Calculated properties

Within r²SCAN, CaCuSb (space group P63/mmc) is found to have a formation energy from the elements of -0.79 eV/atom.
Within r²SCAN, Ga2Se2S (space group Cc) is found to have a formation energy from the elements of -0.74 eV/atom.
AlB3O6 (space group P-1) was studied in r²SCAN, where its formation energy from the elements equals -2.71 eV/atom.
As measured, LiBO2 (P21/c) has a volume of 9.26 Å³/atom (diffraction). LiBO2 (space group P21) was studied in r²SCANh, where its V/N equals 9.3 A^3/atom.
BaAlSi (space group P-6m2) was studied in r²SCAN+rVV10, where its formation energy from the elements equals -0.48 eV/atom.
Within r²SCAN+rVV10, Tl2Cd2O3 (space group C2/m) is found to have a net magnetization of 0.00 Bohr magnetons per atom.
Within r²SCAN+rVV10, ThTe2 (space group P-3m1) (no spin) is found to have a mass per unit volume of 6.74 g cm⁻³ and an atomization energy per atom of 5.13 eV/atom.
YMgCo2Ni2 (space group Imm2) was studied in r²SCAN, where its mass per unit volume equals 6.74 g cm⁻³, its energy relative to the most stable decomposition products equals 29 meV per atom, its atomization energy per atom equals 4.29 eV/atom and its density of states at the Fermi level equals 0.43 per eV per atom.
Within r²SCAN, Ti7Nb9 (space group P-43m) is found to have a mass per unit volume of 6.84 g cm⁻³, an energy relative to the most stable decomposition products of 34 meV per atom, an atomization energy per atom of 5.63 eV/atom and a density of states at the Fermi level of 1.33 per eV per atom.
LuNiFeO4 (space group R3m) was studied in GGA-PBE, where its largest atomic spin magnetic moment equals 2.765 Bohr magnetons.
Within r²SCAN, MnVF5 (space group C2/c) is found to have a mass per unit volume of 3.62 g cm⁻³, an energy relative to the most stable decomposition products of 9 meV per atom and an atomization energy per atom of 4.86 eV/atom.
Li2ZnB2O5 (space group Pna21) was studied in HSE, where its V/N equals 7.9 A^3/atom.
The neutral point defect V_Al (site 2 of 2) in InGa3Al2N6 (space group Cm) (36-atom cell, from the pure elements) was studied in PBEsol+D3 (remark: doubtful: it includes the strain energy of another functional's geometry), where its defect formation enthalpy ΔHf equals 9.69 eV.
When B2O3 (α (hexagonal), P3121) is measured, the formation enthalpy is -1272.8 kJ/mol (single crystal). B2O3 (space group P41212) was studied in r²SCAN+rVV10, where its formation energy from the elements equals -2.49 eV/atom.
Within PET-OMat-S (machine-learned potential), MgZnO2 (space group P-6m2) (-2% uniaxial strain along [1-100]) is found to have a ΔE vs. the undeformed cell of 1.389 meV per atom and an applied uniaxial stress (σ > 0 for tension) of -1.891 GPa.
Experiment gives unstrained SiO2 (P42/mnm) an optical gap of 8.75 eV (single crystal, 290 K, optical absorption threshold). stishovite (SiO2) (space group P42/mnm) (+2% uniaxial strain along [110]) was studied in GW (G0W0 from PBE), where its theoretical lowest direct bandgap equals 8.024 eV.
Within r²SCAN, NpPd5Al2 (space group I4/mmm) is found to have a formation energy from the elements of -0.86 eV/atom.
MgZnBr4 (space group P2/m) was studied in rSCAN, where its theoretical lowest direct bandgap equals 3.998 eV.
Within PET-OMAD-S (machine-learned potential), HfMoCN (space group P3m1) is found to have a lowest optical phonon frequency at Γ (imaginary shown as negative) of 146.9 cm-1.
Within VASP (mBJ), 1e15 cm⁻³ doped Al3InAsP3 of thickness 1.5 µm (remark: an upper limit) is found to have a log10 tunneling leakage at breakdown of -20 A/cm².
A sheet of Hf3S4Se2 (space group C2/m) (1 layer) was studied in PBE+D3(BJ), where its cleaving energy equals 0.39 J m⁻².
brownmillerite-type Ca2MnGaO5 (space group Ima2) was studied in r²SCAN, where its mass per unit volume equals 4.31 g cm⁻³, its energy relative to the most stable decomposition products equals -9 meV per atom, its atomization energy per atom equals 5.37 eV/atom and its density of states at the Fermi level equals 0.07 per eV per atom.
Cd3HfCl6 (space group C2/m) was studied in rev-vdW-DF2, where its V/N equals 26.6 A^3/atom.
Within r²SCAN, Y3C4S (space group I4/mmm) is found to have a formation energy from the elements of -0.85 eV/atom.